Measurements on Ti3O (P312, 24 atoms per cell, cell quoted from ICSD entry 36055) yield a conventional cell volume of 327.6 Å³.
By experiment, one obtains for CuS (hP12, P63/mmc, 12 atoms per cell) a conventional cell volume of 203.6 Å³.
By experiment, one obtains for Y2Ti2O7 (Fd-3m, Z = 8, 293 K, diffraction) a conventional cell volume of 1030 Å³.
Measurements on Ba3Si6O12N2 (P-3, 23 atoms per cell) yield a conventional cell volume of 315.6 Å³.
By experiment, one obtains for SrTiN2 (P4/nmm, 8 atoms per cell, powder, diffraction) a conventional cell volume of 116.1 Å³.
By experiment, one obtains for LuBi (NaCl type, Fm-3m, Z = 4) a conventional cell volume of 233.3 Å³.
By experiment, one obtains for CdTm2S4 (spinel, Fd-3m, 56 atoms per cell) a conventional cell volume of 1368 Å³.
Measurements on Sc6Co16Si7 (Mg6Cu16Si7 type, Fm-3m, 116 atoms per cell) yield a conventional cell volume of 1496 Å³.
By experiment, one obtains for CuFeS2 (chalcopyrite, tetragonal, I-42d, Z = 4, 300 K, powder neutron diffraction) a conventional cell volume of 291.6 Å³.
By experiment, one obtains for PrMn2Si2 (I4/mmm, 10 atoms per cell, diffraction) a conventional cell volume of 170.5 Å³.
Measurements on Ni2MgSb (L2_1, Fm-3m, Z = 4) yield a conventional cell volume of 221.4 Å³.
Measurements on GdCu3(OH)6Cl3 (trigonal kagome layered, P-3m1, Z = 1, 4 K, powder XRD) yield a conventional cell volume of 223.4 Å³.
By experiment, one obtains for C7H6N2S (P21/m, 32 atoms per cell, 294 K, diffraction) a conventional cell volume of 348.7 Å³.
By experiment, one obtains for C16H22N2O4S (P1, 45 atoms per cell, 173 K, diffraction) a conventional cell volume of 439.8 Å³.
Measurements on C4H3NSCl2 (P21/c, 44 atoms per cell, 293 K, diffraction) yield a conventional cell volume of 662.2 Å³.
Measurements on UPt3 (MgCd3 type, P63/mmc, 8 atoms per cell) yield a conventional cell volume of 140.9 Å³.
Measurements on OsP2 (Pnnm, 6 atoms per cell) yield a conventional cell volume of 87.87 Å³.
By experiment, one obtains for CaNiGe (P4/nmm, 6 atoms per cell, X-ray diffraction) a conventional cell volume of 116.5 Å³.
By experiment, one obtains for Mg3Al2Si3O12 (Ia-3d, 160 atoms per cell, 30 K, diffraction) a conventional cell volume of 1497 Å³.
Measurements on SnS2 (hexagonal, P-3m1, Z = 1, single crystal, halogen-free vapor transport, slightly sulfur deficient, X-ray diffraction) yield a conventional cell volume of 68.16 Å³.
Measurements on Er2Al3Si2 (C2/m, Z = 2, diffraction) yield a conventional cell volume of 258.4 Å³.
By experiment, one obtains for CdC5N10H4 (P-1, Z = 2, 298 K, diffraction) a conventional cell volume of 471.2 Å³.
Measurements on TlBa2Ca2Cu3O9 (P4/mmm, 17 atoms per cell, some Tl on Ca site) yield a conventional cell volume of 236.2 Å³.
Measurements on V3Pb5ClO12 (P63/m, Z = 2, diffraction) yield a conventional cell volume of 675.7 Å³.